Simulation summary

We ran r2SCAN on FeSi (Pm-3m) (+1% biaxial strain in the (111) plane) and found that its cell length a is 2.736 angstrom, its ρ$_{calc}$ is 6.804 g/cc, its mean nearest-neighbor separation is 2.339 angstrom, its shortest bond length from Si to its first coordination sphere is 2.339 angstrom, its first-shell Si bond distance (max.) is 2.380 angstrom and its perpendicular strain ε$_{⊥}$ along the (111) normal is -0.919 %. In the lab, FeSi (Pm-3m) shows a = 2.77 Å (film, X-ray diffraction). In the lab, unstrained FeSi (P213) shows a density of 6.1 g/cm³ (300 K).